PbSbO2Cl(100) surface (space group Cmcm) (5.7 Å film) was studied in HSE06 hybrid DFT, where its calculated VBM–CBM gap equals 2.87 eV. Experimentally, unstrained CdSc2S4 (spinel, Fd-3m) has a band gap of 2.3 eV. Within WC, CdSc2S4 (space group I-4) (on the lattice of CdAl2S4) is found to have a calculated VBM–CBM gap of 2.08 eV. SnHfO2S (space group P4/mmm) (at 2 GPa) was studied in DFT (PBE), where its calculated VBM–CBM gap equals 0.79 eV. In the lab, unstrained AlSb (F-43m) shows a band gap of 1.6 eV (300 K). Within mBJ, zinc-blende aluminum antimonide (+1.8% shear strain between [001] and [110]) is found to have a calculated VBM–CBM gap of 1.66 eV. Experiment gives GaS (3-layer polytype, R-3m) a band gap of 2.55 eV (film, room-temperature photoluminescence). gallium(II) sulfide (space group R-3m) was studied in HSE06 hybrid DFT, where its calculated VBM–CBM gap equals 2.35 eV. In experiments on unstrained GaAs (ZnS type, F-43m), the band gap is 1.35 eV (298 K). Within GW (G₀W₀@PBE), zinc-blende gallium arsenide (space group F-43m) (-2.4% uniaxial strain along [110]) is found to have a calculated VBM–CBM gap of 1.28 eV. Within HSE06 hybrid DFT, B2AsS (space group P-3m1) is found to have a calculated VBM–CBM gap of 0.75 eV. In the lab, LiZnN (F-43m) shows a band gap of 1.98 eV (photoacoustic spectroscopy). half-Heusler lithium zinc nitride was studied in PBE0, where its calculated VBM–CBM gap equals 2.46 eV. Experimentally, ZnRh2O4 (Fd-3m) has a band gap of 2.2 eV (spinel, approximate). zinc rhodium oxide (space group Fd-3m) was studied in GW (G₀W₀@r2SCAN), where its calculated VBM–CBM gap equals 2.34 eV. PbHg2SeS2 (space group C2) was studied in HSE06+D3, where its calculated VBM–CBM gap equals 1.73 eV. BaMnI4 (space group I4_1/amd) was studied in r2SCAN+U, where its calculated VBM–CBM gap equals 3.98 eV. SrIrH7 (space group P2_1/m) was studied in HSE06 hybrid DFT, where its calculated VBM–CBM gap equals 3.85 eV. When BeS (F-43m) is measured, the band gap is 5.5 eV. Within DFT-LDA, zinc-blende BeS (space group F-43m) is found to have a calculated VBM–CBM gap of 2.88 eV. YGaN2 (space group P3m1) was studied in HSE06 hybrid DFT, where its calculated VBM–CBM gap equals 2.09 eV. Measurements on BP (F-43m) find a band gap of 2.2 eV (powder, optical spectroscopy). zinc-blende boron phosphide (space group F-43m) was studied in DFT-LDA, where its calculated VBM–CBM gap equals 1.18 eV. MoSBr (space group F-43m) was studied in DD-r2SCANH with spin-orbit coupling, where its calculated VBM–CBM gap equals 1.89 eV.